{"formula": "IBrCl2", "sg": "P-1", "xc": "MACE-MPA-0+D3(BJ) (machine-learned potential)", "remark": "doubtful: it relaxed to a cell whose proportions differ from the given one's by over 8%", "Voigt–Reuss–Hill shear modulus [GPa]": 4.61, "VRH-averaged elastic modulus E [GPa]": 11.59, "Poisson's ratio (Voigt–Reuss–Hill average)": 0.258}
{"formula": "IrHg2Rb2O6", "sg": "P-1", "xc": "DFT-r2SCAN", "Ir-site μ_spin magnitude (incl. SOC) [μ_B]": 0.89}
{"formula": "SnCrAgS4", "sg": "Imma", "xc": "DFT-HSE06", "high-frequency dielectric constant": 7.61, "refractive index n": 2.76, "birefringence magnitude": 0.031, "reflectivity below the band gap": 0.219, "α_el [Å³ per formula unit]": 23.6}
{"formula": "Ir2Nb2Mg", "sg": "P4/mbm", "xc": "DFT-r2SCAN", "D(E_F) [per eV per atom]": 0.62}
{"formula": "PdCaO3", "sg": "P63/mmc", "case": "pressurized to 4 GPa", "xc": "DFT (LDA)", "hole effective mass (harmonic mean over directions) [m0]": 1.885}
{"formula": "GaIn3IrCa", "sg": "Pmma", "xc": "DFT-r2SCAN", "Ca 3d partial density of states at the Fermi level per eV per Ca atom": 0.17, "Ir 5d partial density of states at the Fermi level per eV per Ir atom": 0.18, "In 5s partial density of states at the Fermi level per eV per In atom": 0.027, "In 5p partial density of states at the Fermi level per eV per In atom": 0.15, "Ga 4s partial density of states at the Fermi level per eV per Ga atom": 0.022, "Ga 4p partial density of states at the Fermi level per eV per Ga atom": 0.20}
{"formula": "CuSc2(P2O7)2", "sg": "P21/c", "xc": "DFT-r2SCAN", "shear elastic modulus [GPa]": 37.2, "Young modulus [GPa]": 90.5, "Poisson's ratio σ": 0.22, "volumetric mass density [g/cm3]": 2.87, "inverse volume compressibility [GPa]": 49.9, "Ranganathan–Ostoja-Starzewski anisotropy index": 0.80}
{"formula": "Ga4NiFeSc2", "sg": "Amm2", "xc": "DFT-r2SCAN", "Fe magnetic moment [μ_B]": 2.33}
{"formula": "AlB2-type ZrB2", "xc": "vdW-DF2", "second-order elastic constant C33 [GPa]": 373, "second-order elastic constant C44 [GPa]": 217, "second-order elastic constant C66 [GPa]": 222, "experiment": "C33 = 436 GPa (hexagonal), C44 = 248 GPa (hexagonal), C66 = 255.4 GPa (single crystal, 300 K, rectangular parallelepiped resonance)"}
{"formula": "Sr4CoFeN4", "sg": "P21/m", "xc": "DFT-r2SCAN", "formation energy [eV/atom]": -0.7}
{"formula": "CoLaC2", "sg": "P41", "xc": "DFT-r2SCAN", "shear elastic modulus [GPa]": 75.4, "Young modulus [GPa]": 195, "Poisson's ratio σ": 0.29, "volumetric mass density [g/cm3]": 6.83, "inverse volume compressibility [GPa]": 157, "Ranganathan–Ostoja-Starzewski anisotropy index": 0.35}
{"formula": "Ca2MgC3O9", "sg": "P31c", "xc": "DFT-r2SCAN", "formation energy [eV/atom]": -2.4}
{"formula": "aragonite CaCO3", "sg": "Pnma", "case": "interstitial oxygen (O_i)", "xc": "r2SCAN with HSE06 band edges", "zero-phonon line energy E_ZPL for capture of an electron by the defect with charge -1 [eV]": 3.22, "reorganization energy for electron capture by the q = -1 defect [eV]": 2.05, "average vibrational quantum for electron capture by a centre of charge -1 [meV]": 91, "lower bound on the electron–phonon coupling strength (Huang–Rhys S) for electron capture at defect charge -1": 22.7, "classical barrier height E_b for radiationless electron capture at defect charge -1 [eV]": 0.16}
{"formula": "Zr2ON2", "sg": "I4/mmm", "case": "temperature: 300 K", "xc": "DFT-r2SCAN", "percentage ratio of third-order to harmonic forces under classical thermal sampling": 12, "4ph percentage of the scattering rate of heat-carrying modes": 13, "percent of lattice heat conduction due to interband phonon tunneling": 1}
{"formula": "SrCuC2O6", "sg": "P-1", "xc": "r2SCAN+U", "Cu magnetic moment [μ_B]": 0.74}
{"formula": "TlHgScSm", "sg": "F-43m", "xc": "DFT-r2SCAN", "remark": "4f levels left out", "Fermi-level DOS including spin-orbit effects [per eV per atom]": 0.57}
{"formula": "NbTl2Br4Cl2", "sg": "C2/m", "xc": "r2SCAN+rVV10", "formation energy [eV/atom]": -1.2}
{"formula": "amorphous Zr2Al2O7", "case": "interstitial Co, mean over sites", "xc": "DFT-HSE06", "remark": "this method missed its lab check; a learned potential made the glass; only 2 of 6 sites gave a value", "unrelaxed charge transition level from E_VBM, +3 → +4 in the +3 geometry [eV]": -0.50, "energy separation from the vertical +3 → +4 level up to the conduction band edge [eV]": 5.71}
{"formula": "LaSe2", "sg": "P21/c", "case": "F on Se's site, site 4e at 0.5 0.68 0.38", "xc": "r2SCAN+rVV10 with HSE06 band edges", "remark": "further charges may be stable", "(+1/−1) thermodynamic transition level above the valence band edge [eV]": 0.12, "(+1/−1) thermodynamic transition level below the conduction band edge [eV]": 0.55}
{"formula": "cubic perovskite CaCsF3", "xc": "Boltzmann equation in r2SCAN", "off-diagonal fraction κ_OD/κ_L at room temperature (BTE, r2SCAN) [%]": 9.85, "ratio of maximum to minimum directional lattice thermal conductivity at room temperature from the Boltzmann transport equation with the r2SCAN functional": 1.00, "r2SCAN BTE phonon thermal conductivity κ_ph in the direction of poorest heat conduction at room temperature [W/mK]": 2.90, "average frequency-normalised phonon linewidth at room temperature (Boltzmann transport, r2SCAN) [%]": 4.76, "r²SCAN-calculated mean κ_ph at room temperature [W/mK]": 2.9}
{"formula": "LaY15O24", "sg": "C2", "xc": "DFT-r2SCAN", "stiffness coefficient c11 [GPa]": 234, "stiffness coefficient c12 [GPa]": 109, "stiffness coefficient c13 [GPa]": 91.2, "stiffness coefficient c22 [GPa]": 218, "stiffness coefficient c23 [GPa]": 112, "stiffness coefficient c33 [GPa]": 237}
{"formula": "okayamalite (Ca2SiB2O7)", "case": "fluorine-on-oxygen substitution (F_O), atomic position 4e: 0.36, 0.86, 0.75", "xc": "r2SCAN with HSE06 band edges", "emission FWHM at room temperature for hole capture in charge state -1 [eV]": 1.14}
{"formula": "CdHg2Th", "sg": "Fm-3m", "xc": "DFT-r2SCAN", "D(E_F) [per eV per atom]": 0.38}
{"formula": "CuSi2P3", "sg": "Cc", "case": "antisite phosphorus on the silicon sublattice (P_Si), Wyck. 4a, frac. coords. 0.48 0.08 0.5", "xc": "DFT-HSE06", "(+1/0) thermodynamic transition level above the valence band edge [eV]": 0.95, "(+1/0) thermodynamic transition level below the conduction band edge [eV]": 0.03}
{"formula": "Sn4Ir3NiMg2", "sg": "P-4m2", "xc": "DFT-r2SCAN", "real part of the dielectric constant at a wavelength of 633 nm": -6.2, "imaginary part of the dielectric function at 633 nm": 21}
{"formula": "ordered Mg0.5Cd0.5Te0.25Se0.75", "sg": "C2", "case": "temperature: 300 K", "xc": "r2SCAN+rVV10", "lattice thermal conductivity κ_L in the a direction [W/mK]": 4.4, "lattice contribution to the b-axis thermal conductivity [W/mK]": 4.2, "κ_L,c [W/mK]": 4.4}
{"formula": "InBeRbCl4", "sg": "P21/m", "xc": "DFT-HSE06", "calculated minimum vertical gap between the valence and conduction bands [eV]": 4.90, "calculated SOC-corrected band gap [eV]": 4.67}
{"formula": "Cu0.625Ag0.375GaSe2", "sg": "I-42d", "case": "randomly mixed alloy", "xc": "DFT-HSE06", "calculated SOC-corrected band gap [eV]": 1.27, "calculated E_g bowing factor [eV]": 0.28}
{"formula": "Ti3Mg2YS8", "sg": "R-3m", "xc": "DFT-r2SCAN", "stiffness coefficient c11 [GPa]": 111, "stiffness coefficient c12 [GPa]": 49.7, "stiffness coefficient c13 [GPa]": 53.3, "stiffness coefficient c33 [GPa]": 145, "stiffness coefficient c44 [GPa]": 26.1, "stiffness coefficient c14 [GPa]": 8.8}
{"formula": "Cs3ReO5", "sg": "Cmcm", "case": "holes", "xc": "r2SCAN + SOC", "remark": "The holes are so heavy that they may hop rather than move in bands, which the calculation assumes", "max. power factor/τ (T = 900 K) [×10¹⁰ W/(m K² s)]": 3.6}
{"formula": "Ag7Te2S2", "sg": "C2/m", "xc": "DFT-r2SCAN", "D(E_F) [per eV per atom]": 0.41}
{"formula": "SnHgCu2Se2Te2", "sg": "C2", "xc": "DFT (LDA)", "remark": "doubtful: it includes the strain energy of another functional's geometry", "formation energy [eV/atom]": -0.2}